{"formula": "PdPtSi", "sg": "P6̄2m, hexagonal", "xc": "r2SCAN meta-GGA", "V_zz at the Pd nucleus [×10²¹ V/m²]": 2.42, "Pd quadrupolar coupling magnitude [MHz]": 38.7, "highest-frequency Pd NQR line [MHz]": 11.1}
{"formula": "AlCu₂Mn", "sg": "Fm3̄m, cubic", "case": "keeping the MnNi₂Al lattice", "xc": "PBEsol+DMFT", "largest long-lived d-shell local moment in the paramagnetic state [μ_B]": 3.138, "largest instantaneous d-shell magnetic moment [μ_B]": 3.352}
{"formula": "FeSe₂Zr₆", "sg": "P6̄2m, hexagonal", "xc": "r2SCAN with spin–orbit coupling", "magneto-crystalline anisotropy energy density K_MCA [MJ/m³]": 0.24, "magnetic anisotropy energy (MAE) [meV per magnetic atom]": 0.26, "spin magnetization μ₀M [T]": 0.07}
{"formula": "CaNi₂O₄", "sg": "C2/m, monoclinic", "xc": "r2SCAN+U shifted to the HSE06 gap", "theoretical absorption onset relative to the band gap [eV]": 0.31, "threshold energy for direct absorption of 10 per micrometer [eV]": 2.51, "direct absorption coefficient at 589 nm [per μm]": 2.0, "ideal solar cell efficiency η (thickness L = 0.5 μm, direct absorption) [%]": 19.0}
{"formula": "delafossite copper(I) ferrite", "sg": "R3̄m, rhombohedral", "experiment": "bulk modulus 156 GPa (3-layer polytype, powder, high-pressure XRD to 10 GPa)", "xc": "r2SCAN+U", "incompressibility [GPa]": 159}
{"formula": "tetragonal potassium azide", "experiment": "electronic permittivity 2.3", "xc": "PBE+D3", "ε_inf": 2.55}
{"formula": "Ba₂GaPd₃", "sg": "Pmm2, orthorhombic", "case": "keeping the Ba₂Au₃Ga lattice", "xc": "r2SCAN meta-GGA", "lowest zone-centre optic mode frequency (negative when imaginary) [cm^-1]": 43.81}
{"formula": "Al₁₂CoNi", "sg": "P1̄, triclinic", "case": "-1.2% [001] uniaxial strain", "xc": "DFT (PBEsol)", "N(E) within ~0.4 eV of E_F [states/eV per atom]": 0.411, "energy difference ΔE with respect to the unstrained lattice [meV per atom]": 0.619, "longitudinal stress in uniaxial tension (+) or compression (−) [GPa]": -1.092}
{"formula": "MnGe3I8", "sg": "R-3m", "xc": "r2SCAN+U+rVV10", "effective hole mass parallel to the ab plane [m_e]": 1.4, "hole effective mass along c [m_e]": 3.0}
{"formula": "Hg₂S₄SeZn₃", "sg": "I4̄m2, tetragonal", "xc": "revTPSS", "electron effective mass m* [m_e]": 0.08}
{"formula": "K5Li2PrF10", "sg": "Pnma", "xc": "r2SCAN meta-GGA", "hole effective mass along a [m_e]": 6.3, "effective hole mass parallel to b [m_e]": 44}
{"formula": "TiPd3", "sg": "I4/mmm", "xc": "DFT (PBEsol)", "lowest zone-centre optic mode frequency (negative when imaginary) [cm^-1]": 141.0}